Computed values

Compound & Symmetry & System & Functional & Remark & Result & experimental value \\
\hline
Ba₂LaRuO₆ & R3̄ & under biaxial strain of +0.75% in the (0001) plane & r²SCAN & not the ground state & highest spin moment of any atom 1.823 μ_B; total energy per atom referenced to zero strain 1.053 meV/atom; direction-averaged in-plane stress σ_ip (positive for tension) 1.435 GPa & unstrained Ba2LaRuO6 (P-1): ordered moment = 1.96 μB (powder, for Ru, neutron diffraction) \\
RbAu₂PSe₄ & I222 & - & r2SCAN+rVV10 & - & mean atomic volume 28 Å^3/atom & - \\
Mg₃Pt₂Au & P4/mmm & under biaxial strain of +1.5% in the (110) plane & SCAN & - & DOS within ~0.2 eV of E_F 0.227 states/eV per atom & - \\
La₂NiPtP₂ & P6̄m2 & - & r²SCAN & - & interband imaginary permittivity ε″ at 3 eV 9.2; interband imaginary permittivity ε″ at 5 eV 7.7 & - \\
Li₂C₂O₄ & P2₁/c & CB electrons & r2SCAN + SOC & - & 900 K Seebeck coefficient when doped to 1e+18 carriers per cubic centimeter -812 μV K⁻¹; 900 K Seebeck coefficient when doped to 1e+19 carriers per cubic centimeter -613 μV K⁻¹; 900 K Seebeck coefficient when doped to 1e+20 carriers per cubic centimeter -415 μV K⁻¹; 900 K Seebeck coefficient when doped to 1e+21 carriers per cubic centimeter -218 μV K⁻¹ & - \\
V₃N & P6₃22 & fixed Co₃N cell & optB88-vdW & - & calculated band gap E_g 0.0 eV & unstrained V3N (phase not stated): band gap = 0 eV (metallic, no gap) \\
BaRh₂Sn₂ & Fddd & - & r²SCAN & - & unscreened free-carrier plasma energy ħω_p 2.69 eV; smallest principal Drude plasma energy ħω_p 2.52 eV; energy of the lowest plasmon mode 11.35 eV; localized surface plasmon resonance quality factor −ε_1/ε_2 at 633 nm 0.00; solar absorptivity of the opaque material 51 %; light transmittance τ_v of a 10 nm layer 41 % & - \\
Cr/Ga₂AsSb(110) stack & - & - & r²SCAN & - & interfacial energy 1.57 J m-2 & - \\
Ni₂GaAl₄ & R3̄m & - & r²SCAN & - & average QTAIM atomic volume of Ni 26.4 Å3; average QTAIM atomic volume of Ga 21.4 Å3; average QTAIM atomic volume of Al 8.8 Å3 & - \\
ZrPd₇Au₄ & P1̄ & - & r²SCAN & - & orbital-resolved DOS at E_F for Zr 4d (eV⁻¹ per Zr atom) 0.46; orbital-resolved DOS at E_F for Pd 4d (eV⁻¹ per Pd atom) 0.26; orbital-resolved DOS at E_F for Au 5d (eV⁻¹ per Au atom) 0.11 & - \\
NiSiTe & Pca21 & at 300 K & r²SCAN & - & heat-carrier mean free path (median) 70 nm; median speed of heat-carrying phonons 2.8 km s⁻¹; thermal-conductivity-weighted median phonon lifetime 21 ps & - \\
NaNbSe₂ & P6₃/mmc & H in an interstitial position & r2SCAN+rVV10, against HSE06's band edges & - & deepest defect transition level, from the nearer of the VBM and CBM 0.15 eV; donor CTL below the CB minimum 0.15 eV; formation energy of H_i⁺ at the VBM 0.72 eV & - \\